First-principles data

Q: What does r²SCAN give for Rb₇Au₅H₂ (Immm)?
A: The Rb 4p electron count per atom (filled states) is 6.0, the Rb 4p-band center vs. E_F (occupied states) is -13.28 eV, the Au 5d electron count per atom (filled states) is 9.9, the Au 5d-band center vs. E_F (occupied states) is -4.24 eV, the H 1s electron count per atom (filled states) is 1.3 and the H 1s-band center vs. E_F (occupied states) is -5.90 eV.

Task: estimate the PET-OMat-S (machine-learned potential) result for YbPd₃B (Pm-3m).
Answer: cell volume per atom 15.7 Å^3/atom
As measured, YbPd3B (Pm-3m) has a volume of 13.66 Å³/atom (diffraction).

Task: estimate the r²SCAN result for YIr₂GeSi (P4/nmm).
Answer: worst-axis ρ_0λ 56.4 ×10⁻¹⁶ Ω m²

Task: estimate the r2SCAN+U result for MgMnF5 (P-1).
Answer: second-order elastic constant C44 36.9 GPa, second-order elastic constant C55 55.8 GPa, second-order elastic constant C66 70.6 GPa, second-order elastic constant C14 -12.0 GPa, second-order elastic constant C15 16.0 GPa and second-order elastic constant C16 -15.1 GPa

Task: estimate the r2SCAN+rVV10 result for BaGe₂Br₆ (C2/m).
Answer: cell volume per atom 33.6 Å^3/atom

Q: What does r²SCAN give for Hf₂CoIrBi₂ (Pm)?
A: The electron m* at 12° relative to [101] is 0.17 mₑ and the electron mass transverse to that direction is 0.16 mₑ.

Q: What does r2SCAN+rVV10 with HSE06 band edges give for monolayer PtSTe stacked on monolayer MoₓW₁₋ₓSe₂ (x = 0.25) (remark: this method failed a lab check: barrier for holes)?
A: The ΔE_v (Mo₀.₂₅W₀.₇₅Se₂ relative to PtSTe) is -0.318 eV.

Task: estimate the r²SCAN result for PuP₄O₁₂ (P-1).
Answer: cell volume per atom 13.1 Å^3/atom

Task: estimate the r2SCAN with HSE06 band edges result for substitutional aluminum on the germanium site in Na₈GeAs₄ (Fd-3m) (remark: further charges may be stable).
Answer: (0/−) CTL above the VBM 0.66 eV and (0/−) CTL below the CBM 0.05 eV

Task: estimate the r2SCAN+rVV10 result for Au₂UTe₆ (P2₁/m).
Answer: crystal density 8.90 g/cm^3, energy relative to the most stable decomposition products 69 meV/atom, cohesive energy (E_coh) 3.52 eV per atom and DOS at the Fermi level 0.40 per eV per atom

Task: estimate the r2SCAN with spin–orbit coupling result for Ba5(PO4)3F (P63/m).
Answer: spin-splitting energy ΔE (VB) 0.00 meV, linear spin-splitting coefficient for holes 0.00 eV Å, conduction band spin-splitting energy 0.00 meV and coefficient α of the linear-in-k spin splitting in the conduction band 0.00 eV Å

Q: What does r²SCAN give for Ni5S4 (I-42m)?
A: The absorptive part of the interband relative permittivity at 3 eV is 7.9 and the absorptive part of the interband relative permittivity at 5 eV is 4.8.

Q: What does HSE06 give for CuMn₂Se₄ (Fd-3m) (ferromagnetic alignment)?
A: The net magnetic moment μ is 1.00 Bohr magnetons per atom.

Q: What does r2SCAN with spin–orbit coupling give for conduction electrons in CaAl₂Ge₂ (P-3m1) (remark: The undoped crystal's own electrons and holes change the coefficient by 10 μV/K or more up to 10²⁰ per cm³ at 300 K, up to 10²⁰ at 600 K and up to 10²⁰ at 900 K, and the second set's often at heavier doping and lower temperature too. Those values hang on the overlap, and on giving electrons and holes the same relaxation time. r2SCAN can close a real gap. HSE06 gives these bands no gap)?
A: The S at carrier concentration 1e+18 cm⁻³ and T = 300 K is -50 uV/K, the S at carrier concentration 1e+19 cm⁻³ and T = 300 K is -52 uV/K, the S at carrier concentration 1e+20 cm⁻³ and T = 300 K is -59 uV/K and the S at carrier concentration 1e+21 cm⁻³ and T = 300 K is -29 uV/K.

Task: estimate the r²SCAN result for TiZn16 (Cmcm).
Answer: shear modulus 36.2 GPa, Young's modulus 96.6 GPa, Poisson's ratio ν 0.33, crystal density 7.40 g/cm^3, bulk modulus 95.6 GPa and universal elastic anisotropy (A_U) 0.27
Experiment gives it a density of 6.99 g/cm³ (X-ray density, X-ray diffraction).

Q: What does r²SCAN give for Zn₄SeS₃ (R3m)?
A: The crystal density is 4.46 g/cm^3, the energy relative to the most stable decomposition products is 10 meV/atom and the cohesive energy (E_coh) is 3.10 eV per atom.

Task: estimate the r²SCAN result for VIr₂Rh (P4/mmm) (biaxial ε_∥ = -2%, (110) plane).
Answer: calculated bandgap energy 0.00 eV

Q: What does r²SCAN give for Al4SbAs3 (P-43m)?
A: The powder d_eff is 26.5 pm/V, the maximum SHG coefficient d for parallel pump and harmonic polarizations is 36.2 pm/V, the n is 2.969 and the Miller's rule coefficient Δ is 0.056 pm/V.

Q: What does r²SCAN give for Pb₂Dy₂O₇ (Fd-3m)?
A: The shear modulus is 81 GPa and the Young's modulus is 207 GPa.

Q: What does r2SCAN+rVV10 give for P6/mmm LaZn5(0001) on Cmcm ZrGe2(010)?
A: The W_sep is 2.52 J m⁻², the closest atomic contact across the interface is 2.44 Å and the work function difference (LaZn₅ minus ZrGe₂) is 0.499 eV.

Q: What does WC give for Ba₂FeH₆ (Fm-3m)?
A: The cell volume per atom is 13.1 Å^3/atom.

Task: estimate the r²SCAN result for europium(III) tungstate (Eu₂W₃O₁₂) (C2/c).
Answer: μ_Eu 5.95 μB

Q: What does r2SCAN+rVV10 give for C₂₀H₁₈N₄NiO₆ (P-1)?
A: The second-order elastic constant C11 is 28.5 GPa, the second-order elastic constant C12 is 20.2 GPa, the second-order elastic constant C13 is 16.8 GPa, the second-order elastic constant C22 is 109 GPa, the second-order elastic constant C23 is 14.2 GPa and the second-order elastic constant C33 is 24.7 GPa.

Q: What does rVV10 give for Zr3SSe5 (P3m1) (at 4 GPa)?
A: The cell volume per atom is 23.4 Å^3/atom.

Q: What does HSE06 give for Na₂Be₄(B₂O₅)(BO₃)₂ (P1)?
A: The unit cell dimension a is 8.821 Å, the lattice parameter b is 12.805 Å, the length of lattice vector c is 15.224 Å, the angle between the b and c axes is 89.98 deg, the crystallographic angle β is 89.97 deg and the interaxial angle gamma is 69.79 deg.

Q: What does r2SCAN+D4 give for Li₄YP₂ (R-3m)?
A: The cell volume per atom is 15.5 Å^3/atom.

Q: What does r²SCAN give for a (001) slab of strontium hydroxide (Sr(OH)₂) (Pnma) (OH termination above H, O and Sr, from the bulk band edges)?
A: The surface electron affinity (EA) is 1.46 eV.

Q: What does r²SCAN give for Ba3NiSn4 (Pmmn)?
A: The Ba 5d PDOS at E_F (states/eV/Ba atom) is 0.76, the Ni 3d PDOS at E_F (states/eV/Ni atom) is 0.75, the Sn 5s PDOS at E_F (states/eV/Sn atom) is 0.032 and the Sn 5p PDOS at E_F (states/eV/Sn atom) is 0.48.

Q: What does r²SCAN give for Fe-P-Mo metallic glass (24 at.% P and 7 at.% Mo, balance Fe) (remark: a learned potential made the glass)?
A: The harmonic phonon specific heat at 500 K is 0.455 J/g·K and the harmonic phonon specific heat at 600 K is 0.460 J/g·K.

Task: estimate the r²SCAN result for MgZrZn17 (R3m).
Answer: Drude plasma energy ħΩ_p 3.79 eV, root-mean-square Fermi velocity 6.34 ×10⁵ m/s, product of electrical resistivity ρ and carrier mean free path λ 23.3 ×10⁻¹⁶ Ω m², min. plasma freq. 3.71 eV, max. plasma freq. 3.93 eV and ρ × λ (best axis) 22.4 ×10⁻¹⁶ Ω m²

Task: estimate the r²SCAN result for HfPdAuGa (F-43m).
Answer: unscreened Drude plasma frequency ħω_p 5.40 eV, position of the lowest plasmon resonance 13.37 eV, −ε′/ε″ (633 nm) 0.48, solar absorptance α_s (opaque) 42 %, luminous transmittance of a 10 nm thick film 33 % and mean ε2 over 800–2500 nm (interband only, no Drude term) 24

Q: What does r²SCAN give for Ti₃Zn₂Al₂ (Immm)?
A: The average Bader volume of Ti is 12.9 Å3, the average Bader volume of Zn is 19.3 Å3 and the average Bader volume of Al is 16.7 Å3.